DFT results

Q: What does r2SCAN give for Sc2MgFe [P4/mmm]?
A: The resistivity times mean free path along worst axis is 22.2 ×10⁻¹⁶ Ω m² and the spin polarisation of current is 60 %.

Q: What does r2SCAN give for BiRh7 [No. 225]?
A: The states at the Fermi level is 1.06 per eV per atom.

Q: What does r²SCAN+rVV10 give for In2AlAs3 [I-4m2] (at 600 K)?
A: The lattice thermal conductivity (a) is 8.6 W/(m K), the lattice thermal conductivity (b) is 8.6 W/(m K) and the lattice thermal conductivity (c) is 5.5 W/(m K).

Q: What does r2SCAN give for double perovskite IrMgNd2O6?
A: The electron density of states mass is 9.2 m_e, the effective density of conduction states at 300 K is 7e+20 per cm³, the distance to the next conduction band of its spin is 0.00 eV, the hole mass is 5.5 m_e, the hole density of states mass is 11 m_e and the effective density of valence states at 300 K is 9.1e+20 per cm³.

Q: What does PBEsol give for Al6InP6As [No. 160]?
A: The elastic constant C13 is 44.42 GPa, the elastic constant C33 is 156.5 GPa, the elastic constant C44 is 37.15 GPa, the Poisson's ratio (Hill average) is 0.278, the Vickers hardness (empirical estimate) is 6.391 GPa and the longitudinal speed of sound in a polycrystal is 6.809 km/s.

Q: What does SOGGA give for bridgmanite (MgSiO3)?
A: The mean electronic relative permittivity is 3.388 and the long-wavelength refractive index (mean over directions) is 1.841.
As measured, MgSiO3 (Pnma) has a refractive index of 1.724 (orthorhombic perovskite, single crystal, at 589 nm, middle principal value). As measured, MgSiO3 (Pbca) has an electronic permittivity of 2.66 (along c, 60 K, polarised infrared reflectance).

Q: What does r2SCAN give for HfGeSi [Cmcm]?
A: The states at the Fermi level per eV per atom of its element (Hf 5d) is 0.35, the states at the Fermi level per eV per atom of its element (Ge 4s) is 0.008, the states at the Fermi level per eV per atom of its element (Ge 4p) is 0.12 and the states at the Fermi level per eV per atom of its element (Si 3p) is 0.15.

Task: estimate the r²SCAN+rVV10 result for CuY2KSe4 [No. 63].
Answer: energy of formation -1.77 eV/atom

Task: estimate the r2SCAN result for PbCaRbF7 [No. 63].
Answer: mean Bader basin volume (Rb) 27.2 Å³, mean Bader basin volume (Ca) 11.3 Å³, mean Bader basin volume (Pb) 12.2 Å³ and mean Bader basin volume (F) 16.1 Å³

Task: estimate the BEEF-vdW result for LaIr2CoAl4 [R-3m].
Answer: density of states within about 0.4 eV of the Fermi level 0.458 states/eV per atom

Q: What does r2SCAN give for V5Si3B [No. 193]?
A: The colour CIELAB (L*) is 77, the colour CIELAB (a*) is -2, the colour CIELAB (b*) is 6 and the colour CIELAB (C*) is 6.

Task: estimate the r²SCAN+rVV10 result for a spinel ZnY2Se4(111) slab.
Answer: surface energy 0.73 J/m2

Task: estimate the r2SCAN result for In4AuLa5 [No. 123] (remark: metallic, and in good metals electrons carry most of the heat).
Answer: bulk over shear modulus 2.48, longitudinal sound speed 3.29 km/s, transverse sound speed 1.68 km/s, mean sound speed 1.89 km/s, Debye temperature 180 K and minimum lattice thermal conductivity 0.38 W/(m K)

Q: What does HISS give for ordered Cd0.8Hg0.2S0.6Te0.4 [No. 160] (+6.75% shear strain between [11-20] and [1-100])?
A: The calculated band gap is 0.46 eV.

Q: What does r²SCAN+rVV10 with HSE06 band edges give for I4/mmm BaO2(001) on R3m MoS2(0001)?
A: The valence offset (film less substrate) is -0.26 eV and the conduction offset (film less substrate) is 2.19 eV.

Task: estimate the r2SCAN result for WIn2O6 [No. 58].
Answer: electron density of states mass 1.7 m_e, effective density of conduction states at 300 K 5.5e+19 per cm³, distance to the next conduction band 0.00 eV, hole mass 6.0 m_e, hole density of states mass 11 m_e and effective density of valence states at 300 K 9.5e+20 per cm³

Q: What does HSE06 + SOC give for electrons in LiTaO3 [Pnma]?
A: The Seebeck coefficient at 600 K (doping 1e+18 per cm³) is -592 μV/K, the Seebeck coefficient at 600 K (doping 1e+19 per cm³) is -394 μV/K, the Seebeck coefficient at 600 K (doping 1e+20 per cm³) is -205 μV/K and the Seebeck coefficient at 600 K (doping 1e+21 per cm³) is -66 μV/K.

Q: What does r2SCAN give for Pb substituting for Pd (site 2 of 2) in TiAl3-type InPd3 (1 in 24)?
A: The density of states within about 0.4 eV of the Fermi level is 0.410 states/eV per atom.

Task: estimate the AM05 result for ordered Ga0.6Al0.4P0.8As0.2 [No. 160] (remark: doubtful: it includes the strain energy of another functional's geometry).
Answer: energy of formation -0.44 eV/atom

Task: estimate the r²SCAN+rVV10 result for B46N27H27 glass (at.%, 2.744 g/cc) (remark: a learned potential made the glass; the glass is under strong stress).
Answer: mean Born charge (B) 1.17 e, mean Born charge (H) 0.06 e and mean Born charge (N) -2.04 e

Q: What does r²SCAN+rVV10 give for the 237Np Mössbauer spectrum of NpAg2Cs2Te4 [No. 12]?
A: The isomer shift against NpAl2 (Np) is 8 mm/s.

Q: What does PBE+D3 give for K3YF6 [P21/c]?
A: The energy of formation is -3.40 eV/atom.

Q: What does HSE06 give for Bi3InAg2 [No. 38] (+1.5% biaxial strain in the (001) plane)?
A: The calculated band gap is 0.00 eV.

Task: estimate the r2SCAN result for AgGa3As2Se2 [P-4m2] (+1.2% biaxial strain in the (110) plane).
Answer: volume 24.1 Å³/atom

Task: estimate the MS-PBEl result for VNbHfTe6 [No. 156] (remark: doubtful: it includes the strain energy of another functional's geometry).
Answer: energy of formation -0.52 eV/atom

Task: estimate the r²SCAN+rVV10 result for C18H11BrN3O4Re [No. 2].
Answer: electrons per atom (filled shells, N 2p) 3.5, band centre from the valence band top (filled shells, N 2p) -4.65 eV, electrons per atom (filled shells, H 1s) 0.6, band centre from the valence band top (filled shells, H 1s) -6.20 eV, electrons per atom (filled shells, Br 4p) 5.5 and band centre from the valence band top (filled shells, Br 4p) -1.58 eV

Task: estimate the r2SCAN result for RuO2 [No. 205].
Answer: interband ε2 (3 eV) 4.6 and interband ε2 (5 eV) 5.9

Task: estimate the PBEsol result for AlGaNAs [No. 25].
Answer: reflectance at 589 nm 25.30 %, refractive index at 589 nm 2.954, extinction coefficient at 589 nm 0.430, refractive index at 193 nm 1.853 and extinction coefficient at 193 nm 2.477

Q: What does HSE06 give for a Sr2BaO3(10-10) slab [No. 164] (half a layer of BaO termination above SrO, from the bulk band edges)?
A: The surface ionization energy is 4.39 eV.

Task: estimate the PBE result for WCl4 [No. 12].
Answer: energy of formation -0.88 eV/atom
Experiment gives WCl4 (C2/m) a formation enthalpy of -443.1 kJ/mol (298 K).

Q: What does an optimally tuned hybrid with spin-orbit coupling give for ZnAl2GeN4 [I-42m]?
A: The calculated band gap is 4.71 eV.

Q: What does r2SCAN give for a RhCo2(10-12) slab [No. 194]?
A: The work function is 4.38 eV.